DFT results

CrB-type YGe by HSE06 hybrid DFT → atomic volume 23 Å³ per atom
Cu2HgO4 in C2/m by r2SCAN meta-GGA → atomic volume 14 Å³ per atom
CaIr5Zn7 in Imm2, orthorhombic by r2SCAN meta-GGA → atomic volume 16 Å³ per atom
Tl2In3Br3I2 in C2/m by r2SCAN meta-GGA → atomic volume 39 Å³ per atom
La3RhPd2In3 in P-62m, hexagonal by r2SCAN meta-GGA → atomic volume 24 Å³ per atom
CoAsTe in P213, cubic by MACE-MPA-0 (machine-learned potential) → atomic volume 19 Å³ per atom
PaVO5 in C2/c by r2SCAN meta-GGA → atomic volume 17 Å³ per atom
Na3Pr(BO3)2 in P21/c, monoclinic by r2SCAN meta-GGA → atomic volume 12 Å³ per atom [lab value: volume 12.51 Å³/atom (293 K, diffraction)]